Simulation summary

1. RuNi$_{2}$U (P4/mmm): r2SCAN absorption of a small sphere in water (400 to 700 nm) 6.0 μm²/μm³, absorption of a small sphere in water (700 to 1350 nm) 2.8 μm²/μm³
2. TmTl3 (Pm-3m): r2SCAN (remark: metallic, and in good metals electrons carry most of the heat) electronic thermal conductivity by Wiedemann Franz at 300 K 43 W/(m K), bulk over shear modulus 3.64, longitudinal sound speed 2.46 km/s, transverse sound speed 1.10 km/s, mean sound speed 1.25 km/s, Debye temperature 125 K, minimum lattice thermal conductivity 0.30 W/(m K)
3. Zn$_{2}$Sr$_{2}$O$_{2}$SeS (P3m1): r2SCAN energy above hull 3 meV/atom, cohesive energy 4.24 eV/atom, density 4.68 g/cm³
4. α-MnAs (P63/mmc): r2SCAN shear modulus 44.5 GPa, Young's modulus 110 GPa, Poisson ratio 0.24, density 6.21 g/cm³, hydrostatic bulk modulus 69.2 GPa, universal anisotropy index 0.34 [experiment: density 6.18 g/cm³, bulk modulus 28.8 GPa (single crystal, Reuss value from compliances measured by Dörfler and Bärner)]